Computed values

crystal; space group; system; method; remark; result; experiment
Cu2TiS3; No. 36; -; r2SCAN shifted to the HSE06 gap; -; "calculated absorption onset energy minus bandgap 0.16 eV; photon energy hν at the 10 per micron onset of direct absorption 2.02 eV; direct absorption coefficient at 589 nm 21 per μm; theoretical maximum power conversion efficiency of a 0.5 μm thick solar cell from direct absorption 25.4 %"; -
Mn2S3; R-3; (0001) surface, ending in Mn over 3 S; r²SCAN; -; E_vac − EF 3.41 eV; -
Cu5AgBe4; No. 83; spin-orbit: if heavy; r2SCAN with the coupling to phonons; -; Sommerfeld coefficient γ (r2SCAN, SOC-corrected where applicable) 8.29 mJ/(mol K²); -
Cs2CdSn3Se8; No. 19; Cs-on-Cd antisite defect; r2SCAN+rVV10 with HSE06 band edges; -; "ZPL energy for electron capture by the 0 charge state 0.99 eV; relaxation energy for electron capture in charge state 0 0.58 eV; mean phonon energy ħω for electron capture at q = 0 18 meV; HR factor S, lower limit (e⁻ capture, charge state 0) 32.2; classical NMP barrier (e⁻ capture, initial charge state 0) 0.07 eV"; -
γ-Si3N4; No. 227; +1.5% axial strain in the [111] direction; DD-r2SCANH; -; calculated smallest direct gap 5.274 eV; unstrained Si3N4 (Fd-3m): band gap 5.05 eV
Sr2RhO4; No. 142; dilute La dopant; r²SCAN; it replaces Sr; "ΔH_soln (at solute saturation) -0.16 eV; ΔV 1.3 Å³ per solute atom"; -
K5Np2F12; No. 2; -; r2SCAN+U; -; magnetization M 0.37 μ_B/atom; -
Hf7AlC2N2; No. 25; at a pressure of 8 GPa; PET-OMat-S (machine-learned potential); -; mean atomic volume 14.8 Å^3/atom; -
Sc3Zr8; C2/m; -; r²SCAN; -; "3d orbital population per Sc atom (occupied states) 1.7; mean energy of the filled scandium 3d states measured from the Fermi level -1.22 eV; 4d orbital population per Zr atom (occupied states) 3.2; mean energy of the filled zirconium 4d states measured from the Fermi level -1.28 eV"; -
MnNiSeS3; No. 8; -; r2SCAN+rVV10; doubtful: it includes the strain energy of another functional's geometry; formation energy from the elements -0.55 eV/atom; -
Na3Tl3MnI8; R-3m; -; r2SCAN+U+rVV10; -; "average Bader volume per Na atom 10.2 Å3; average Bader volume per Tl atom 33.7 Å3; average Bader volume per Mn atom 14.3 Å3; average Bader volume per I atom 51.1 Å3"; -
Fr2NaAt; P4/mmm; -; r2SCAN+rVV10; -; "first-neighbor distance r(Fr–At) 4.10 angstrom; first-neighbor distance r(Fr–Na) 4.56 angstrom"; -